Simulation summary

Q: What does r2SCAN meta-GGA give for half-Heusler HfPdSn?
A: The electron Frohlich coupling is 0.202, the electron polaron binding is 4.9 meV, the electron polaron mass is 0.55 m_e, the hole Frohlich coupling is 0.234 and the hole polaron binding is 5.7 meV.

Q: What does HSE06 hybrid DFT give for Co2FeF8 in Fmm2?
A: The sizes of the largest moments within atomic spheres (Fe) is 4.06 μB, the sizes of the largest moments within atomic spheres (Co) is 3.18 μB and the sizes of the largest moments within atomic spheres (F) is 0.10 μB.

Task: estimate the r2SCAN meta-GGA result for Ge3La2Ni in P6/mmm.
Answer: unscreened plasma energy of free electrons 2.68 eV, least unscreened plasma energy over polarisations 2.61 eV, lowest plasmon 13.62 eV, sunlight absorbed by an opaque piece 50 %, daylight through a 10 nm film 25 % and width of hyperbolic range 0.00 eV

Q: What does r2SCAN meta-GGA give for Hf2Al3Ge3 in P-4m2?
A: The shear modulus is 38.3 GPa, the Young's modulus is 103 GPa, the Poisson ratio is 0.35, the density is 8.00 g/cm³, the hydrostatic bulk modulus is 111 GPa and the universal anisotropy index is 4.3.

Q: What does r2SCAN meta-GGA give for B8Zr in P-3m1?
A: The volume is 8.4 Å³ per atom.

Task: estimate the r2SCAN + SOC result for p-type transport in kesterite-type Ag2GeS4Zn.
Answer: Seebeck coefficient at 300 K (doping 1e+18 per cm³) 608 μV/K, Seebeck coefficient at 300 K (doping 1e+19 per cm³) 414 μV/K, Seebeck coefficient at 300 K (doping 1e+20 per cm³) 242 μV/K and Seebeck coefficient at 300 K (doping 1e+21 per cm³) 113 μV/K

Q: What does r2SCAN+SOC give for CuGeSiTi in P4/nmm (remark: doubtful: it includes the strain energy of another functional's geometry)?
A: The formation energy is -0.39 eV per atom.

Q: What does r2SCAN meta-GGA give for InIrMgZr in F-43m?
A: The mean longitudinal polar phonon is 23 meV.

Q: What does r2SCAN with HSE06 band edges give for the Co_Pt defect in CdGeO5Pt in C2/c (in equilibrium with the competing phases the host would decompose into)?
A: The formation energy with Fermi level in mid gap is -0.17 eV.

Q: What does r2SCAN meta-GGA give for La2Mn2GeSi in P4mm?
A: The largest spin moment within a sphere is 3.81 μB and the best other order less best altermagnet is -5.5 meV per magnetic atom.

Q: What does r2SCAN meta-GGA give for the (001) surface of SrMgF4 in Cmcm (ending in half a plane of F over SrMgF)?
A: The filled surface states above valence top is 0.35 eV, the empty surface states below conduction bottom is 0.32 eV and the tensile surface stress averaged over directions is 1.9 N/m.

Q: What does HSE06 hybrid DFT give for wurtzite GaP (+1.5% equibiaxial strain in (11-20))?
A: The calculated smallest direct gap is 2.156 eV.
Experiment gives GaP (P63mc) a band gap of 2.19 eV (nanostructure, film, 10 K, photoluminescence excitation).